* HgGaSbTe [R3m]: r2SCAN with spin-orbit coupling inversion energy by r2SCAN (negative if inverted) -0.43 eV
* tetragonal Si1 Y1 Zn3 [#107]: r²SCAN volume 17.2 Å³ per atom
* tetragonal Co1 Ge1 Ni2 [#123]: PET-OMat-S (machine-learned potential) bulk modulus 195 GPa
* monoclinic Ag4 Al3 Cu1 [#10]: SevenNet-0 (machine-learned potential) volume 16.3 Å³ per atom
* rhombohedral Ba1 Pt3 [#166]: HSE06 lowest optical phonon at the zone centre (negative if imaginary) 18.94 cm⁻¹
* monoclinic Bi1 Ir1 Sb1 [#14]: r2SCAN shifted to the HSE06 gap with spin–orbit coupling refractive index at 589 nm (at 49° from a) 4.25, refractive index at 589 nm (along b) 4.33, refractive index at 589 nm (at 24° from c) 4.93
* tetragonal P2 Sn1 Zn1 [#115], temperature: 300, grain: 20: Boltzmann equation in r2SCAN mean lattice thermal conductivity at 300 K by the Boltzmann equation in r2SCAN 48.24 W/(m K), lattice thermal conductivity in its worst direction at 300 K by the Boltzmann equation in r2SCAN 44.86 W/(m K), ratio of the best direction's lattice thermal conductivity to the worst's at 300 K by the Boltzmann equation in r2SCAN 1.11, mean width of the phonons, as a share of their frequency, at 300 K by the Boltzmann equation in r2SCAN 0.36 %, share of the lattice thermal conductivity that is tunnelling between modes at 300 K by the Boltzmann equation in r2SCAN 0.09 %, mean lattice thermal conductivity in r2SCAN at 300 K in grains of 20 nm 5.3 W/(m K); vs experiment: P2 Sn1 Zn1 (I-42d): thermal conductivity = 4.2 W/(m K) (polycrystal, 300 K, flash thermal diffusivity)
* rhombohedral Ag1 F12 Na6 [#148]: r²SCAN electrons per atom (filled shells, Ag 4d) 8.9, band centre from the Fermi level (filled shells, Ag 4d) -3.64 eV, electrons per atom (filled shells, F 2p) 5.6, band centre from the Fermi level (filled shells, F 2p) -2.70 eV